Simulation summary

Q: What does r²SCAN give for Mg2Au2Ga (C2/m)?
A: The a is 8.980 Å, the b lattice parameter is 5.608 Å, the lattice parameter c is 4.261 Å, the density is 9.054 g/cm³, the avg. NN distance r_NN is 2.683 Å and the avg. distance from Au to its 10 NNs is 2.817 Å.

Q: What does r2SCAN+rVV10 shifted to the HSE06 gap give for Rb2SnBr4 (Cmmm)?
A: The direct absorption edge (α = 1 μm⁻¹) is 3.71 eV, the calculated energy difference ΔE (absorption onset minus band gap) is 0.34 eV, the direct absorption edge (α = 10 μm⁻¹) is 4.37 eV, the absorption coefficient at 589 nm from direct transitions is 0.00 per μm and the ideal PCE at 0.5 μm absorber thickness (direct transitions only) is 0.5 %.

Task: estimate the r²SCAN result for B2 YbZn (No. 221).
Answer: mean atomic volume 22.3 Å3/atom
Measurements on it find a volume of 23.90 Å³/atom (diffraction).

Task: estimate the r²SCAN result for the Mn-Rh-Ir-Al compound MnRhIrAl (No. 216).
Answer: DOS(E_F) (with SOC) 0.45 per eV per atom and SOC-corrected cohesive energy 5.41 eV atom⁻¹

Task: estimate the r²SCAN result for the Ca-La-Sn compound Ca₃LaSn₁₂ (No. 123).
Answer: EFG tensor eigenvalue V_zz for La 0.74 ×10²¹ V/m², La quadrupolar asymmetry parameter η_Q 0.00, magnitude of the La quadrupole coupling constant 3.67 MHz and maximum lanthanum nuclear quadrupole resonance (NQR) frequency 0.785 MHz

Task: estimate the r2SCAN+rVV10 result for a film of Pnma GdAlO₃ (100) on Pnma YFeO₃ (100).
Answer: work of separation W_sep 3.43 J/m^2, smallest cross-interface atomic separation 1.91 Å and interface dipole 0.202 eV

Task: estimate the r2SCAN+rVV10 result for copper zinc bromide (CuZnBr₄) (No. 82).
Answer: net spin moment 0.17 Bohr magnetons per atom

Task: estimate the r²SCAN result for Sc₆AsN₂S₃ (No. 12).
Answer: Drude plasma energy ħΩ_p 2.57 eV, rms electron group velocity at E_F 3.91 ×10⁵ m/s, figure of merit ρ_0λ 31.2 ×10⁻¹⁶ Ω m², smallest principal plasma frequency 2.07 eV, Drude plasma energy (maximum over directions) 3.09 eV and best-axis ρλ 20.6 ×10⁻¹⁶ Ω m²